{"formula": "monoclinic Ca6Se3O2", "sg": "C2/m", "case": "under biaxial strain of -1% in the (001) plane", "xc": "r2SCAN meta-GGA", "lattice parameter a [angstrom]": 6.529, "b-axis lattice constant [angstrom]": 11.71, "c [angstrom]": 6.728, "ρ_calc [g/cm3]": 3.436, "avg. NN distance rNN [angstrom]": 2.581, "shortest Se–neighbor distance in the first coordination shell [angstrom]": 2.810}
{"formula": "DyRhZn", "sg": "Pnma", "xc": "r2SCAN meta-GGA", "hyperbolic bandwidth [eV]": 0.00, "mean interband ε″ (800–2500 nm)": 37}
{"formula": "Zr2Mn3Fe", "sg": "Ama2", "xc": "r2SCAN meta-GGA", "net magnetization [μB/atom]": 0.00}
{"formula": "Ba3CrSn2O9", "sg": "C2/m", "xc": "r2SCAN+U", "hole effective mass along the b axis [m₀]": 2.7, "c-axis hole mass mh,c [m₀]": 7.3, "effective mass of holes in the a direction [m₀]": 17}
{"formula": "tetragonal FeCoPd6", "sg": "P4/mmm", "case": "under biaxial strain of -1.5% in the (001) plane", "xc": "PBEsol+DMFT", "maximum PM-phase persistent d-shell moment [Bohr magnetons]": 3.000, "largest instantaneous d-shell magnetic moment [Bohr magnetons]": 3.113}
{"formula": "WMoS3Te", "case": "2D sheet, +0.8% in-plane biaxial strain", "xc": "PET-OMAD-S+D3(BJ) (machine-learned potential)", "elastic strain energy [meV atom⁻¹]": 1.798, "avg. in-plane σ2D (tension > 0) [N/m]": 1.216}
{"formula": "monoclinic MnH2CPO6", "sg": "C2/m", "xc": "r2SCAN+U", "net magnetization [μB/atom]": 0.00}
{"formula": "hexagonal CaAgBi", "sg": "P63mc", "xc": "DFT (PBEsol)", "volume per atom [Å^3/atom]": 25.7}
{"formula": "hexagonal calcium iridate", "sg": "P6322", "xc": "HSE06 hybrid DFT", "computed bandgap energy [eV]": 0.00, "experiment": "CaIrO3 (post-perovskite, Cmcm): band gap 0.34 eV (resistivity)"}
{"formula": "Zr6Co2Pd", "sg": "Immm", "xc": "r2SCAN meta-GGA", "net magnetization [μB/atom]": 0.00}
{"formula": "CsLaS2", "sg": "R-3m", "xc": "r2SCAN and r2SCAN+rVV10", "high-frequency dielectric constant": 4.44, "ionic dielectric constant": 7.46, "optical index n": 2.11, "refractive index anisotropy (Δn)": 0.166, "reflectance in the transparent region below the gap": 0.127, "electronic contribution to the polarizability [Å³ per formula unit]": 16.5}
{"formula": "CrMoSi4C6", "sg": "P3m1", "xc": "TPSS", "net magnetization [μB/atom]": 0.17}